DFT results

DFT-HSE06 gives Pd2CuIn(11-20) surface [P3m1, no. 156] (5.8 Å film) a calculated energy gap of 0.0 eV.
DFT-r2SCAN predicts that BaPd2Zn2 [I4/mmm, no. 139] has a C11 of 102 GPa, a C12 of 35.5 GPa, a C13 of 63.9 GPa, a C33 of 94.6 GPa, a C44 of 30.4 GPa and a C66 of 11.6 GPa.
DFT-PBEsol predicts that Ag2Hg2P2Se7S [P1] (remark: doubtful) has a static k value of 15.
r²SCAN with HSE06 band edges gives a Ca vacancy in Ca2ScSbO6 [P2_1/c, no. 14] (remark: further charges may be stable) an ε(+4/+2) − Ev of 0.03 eV, an Ec − ε(+4/+2) of 5.75 eV, an ε(−1/−2) − Ev of 1.53 eV and an Ec − ε(−1/−2) of 4.25 eV.
r²SCAN+rVV10 gives a self-localized electron in Ag3TaS4 [P-43m, no. 215] (remark: no self-trapped carrier was found) a polaron self-trapping energy of 0.00 eV.
r²SCAN + spin-orbit coupling predicts that Sc4Co2NiIr [R-3m, no. 166] has a spin-only saturation magnetization μ₀M_s of 0.12 T.
DFT-r2SCAN predicts that YCo3ZnB [P6/mmm, no. 191] has a TC of 271 K, a mean-field estimate of the ordering temperature of 399 K, a Curie-Weiss temperature θCW of 399 K and a magnon bandwidth W of 562 meV.
TPSSh predicts that In2TiF6 [C2/m, no. 12] (+4.5% shear strain between [001] and [010]) has a calculated energy gap of 2.0 eV.
DFT-r2SCAN predicts that La2O3 [R-3c] has a bulk elastic modulus of 106 GPa. In the lab, La2O3 (P-3m1) shows a bulk modulus of 102 GPa (powder, high-pressure X-ray diffraction).
r²SCAN+U gives Na3Sc2V3O12 [Ia-3d] a cell volume per atom of 12 Å^3/atom.
r²SCAN+U gives DyFeO3 [Pnma] a ⟨q_Bader⟩(Dy) of 2.20 e, a ⟨q_Bader⟩(Fe) of 1.89 e and a ⟨q_Bader⟩(O) of -1.36 e.
DFT-r2SCAN gives Ta4MoMn [P4/mmm, no. 123] a principal component of the electric field gradient at the molybdenum site of 2.70 ×10²¹ V/m², a Mo quadrupolar asymmetry parameter ηQ of 0.00, an abs(CQ) for Mo of 1.43 MHz, a frequency of the uppermost Mo NQR line of 0.430 MHz, a principal component of the electric field gradient at the manganese site of -2.12 ×10²¹ V/m² and a Mn quadrupolar asymmetry parameter ηQ of 0.00.
r²SCAN with HSE06 band edges gives an O vacancy in BaSrZn2O2Se2 [P3m1, no. 156] (site 1c at 2/3 1/3 0.45, in the growth that favours it most) (remark: further charges may be stable) a formation energy (EF = Eg/2) of 1.28 eV.
DFT-r2SCAN gives rhodarsenide (Rh2As) a ΔEf of -0.4 eV atom⁻¹.
DFT-PBEsol gives Hg2CuSbS4 [I-42m] a minimum optical phonon frequency ω_min at the Γ point (imaginary modes negative) of 28.53 cm^-1.
DFT-r2SCAN gives post-aragonite barium carbonate a hull distance of 47 meV/atom, a cohesive energy (E_coh) of 6.04 eV atom⁻¹ and a density ρ of 4.93 g/cc. Experiment gives BaCO3 (Pnma) a density of 4.3 g/cm³ (288 K).
DFT-r2SCAN predicts that Cu5ZnIn2 [P4/mmm, no. 123] has a cell volume per atom of 14 Å^3/atom.
DFT (LDA) predicts that Cs2InCl5 [P4/mmm, no. 123] (-1% uniaxial strain along [100]) (remark: doubtful: the pseudopotential, basis or grid may have caused an error) has an electron effective mass m* of 1.01 mₑ.
HSE06 + spin-orbit coupling gives electron transport in Ba2ZnF6 [I4/mmm, no. 139] a S (900 K, doping 1e+18 cm⁻³) of -565 μV K⁻¹, a S (900 K, doping 1e+19 cm⁻³) of -368 μV K⁻¹ and a S (900 K, doping 1e+20 cm⁻³) of -181 μV K⁻¹.
DFT-PBEsol predicts that Ti6Si2N [P-62m, no. 189] has a density ρ of 4.85 g/cc and a DOS(EF) of 0.40 per eV per atom.
DFT-r2SCAN gives Li2RhIn [F-43m, no. 216] a shear modulus G of 26.7 GPa, an E of 71.9 GPa, a Poisson's ratio of 0.35, a density ρ of 6.26 g/cc, a modulus of hydrostatic compression of 77.9 GPa and a universal anisotropy factor AU of 3.1.
DFT-r2SCAN gives CaY5Al4 [P4/mmm, no. 123] a spectral extent of optical hyperbolicity of 0.00 eV and an average imaginary part of the interband relative permittivity (800–2500 nm) of 37.
DFT-r2SCAN predicts that Sc6AuAs2Se3 [C2/m, no. 12] has a 400–700 nm absorption cross section per volume of a sphere in water in the small-particle limit of 18 μm²/μm³ and a 700–1350 nm absorption cross section per volume of a sphere in water in the small-particle limit of 12 μm²/μm³.
DFT-HSE06 predicts that a Co substitutional on Si in glassy O66.67Si33.33 (mean over sites) (remark: this method failed its lab check; a learned potential made the glass; HSE06 spreads holes too much in silica; only 2 of 6 sites gave a value) has a Hubbard correlation energy U_eff of the center with charge 0 of 2.25 eV.
DFT-r2SCAN predicts that CuPtF6 [P-1, no. 2] has a C24 of -2.5 GPa, a C25 of 9.2 GPa, a C26 of 6.6 GPa, a C34 of -3.3 GPa, a C35 of 3.8 GPa and a C36 of 3.6 GPa.
DFT-r2SCAN predicts that the (010) surface of iridarsenite (IrAs2) [P21/c] (ending in As over Ir) has a calculated surface bandgap Eg of 0.16 eV.
DFT-r2SCAN gives Ni6SnTe2 [I4mm, no. 107] a shear modulus G of 50.9 GPa, an E of 134 GPa, a Poisson's ratio of 0.31, a density ρ of 8.86 g/cc, a modulus of hydrostatic compression of 120 GPa and a universal anisotropy factor AU of 0.24.
r²SCAN+rVV10 gives NpICl3 [P21/m] a conduction-band density-of-states effective mass of 10 mₑ, an effective conduction band density of states (300 K) of 8.4e+20 cm⁻³, a spacing of the two lowest conduction bands in the spin channel of the CBM of 0.05 eV, a hole eff. mass of 3.3 mₑ, a hole DOS mass mdh of 3.3 mₑ and a 300 K effective density of valence-band states NV of 1.5e+20 cm⁻³.
DFT-r2SCAN gives Rh5ZnIn4 [P4/mmm, no. 123] a density of states at the Fermi level of 0.24 per eV per atom.
DFT-HSE06 predicts that Nb2Pd3S8(010) surface [Pbam, no. 55] (top layer S, then Pd and S, from the bulk band edges) has a surface ionization potential of 6.2 eV.
r²SCAN+rVV10 gives K4BaV2S8 [Ibam, no. 72] a per-atom electron population of the occupied S(3p) states of 4.8 and a S 3p-band center vs. VBM (occupied states) of -1.78 eV.
DFT-r2SCAN gives Ti4GaC3 MAX phase an electron-phonon coupling strength of 0.20, a percentage of the electron-phonon coupling constant λ from the three lowest branches of 31 %, a critical temperature for superconductivity of 0.00 K, a superconducting Tc from anisotropic theory of 0.00 K, a γ (with electron-phonon mass enhancement) of 4.8 mJ/(K² mol of formula units) and a N(EF) for both spins of 0.21 per eV per atom.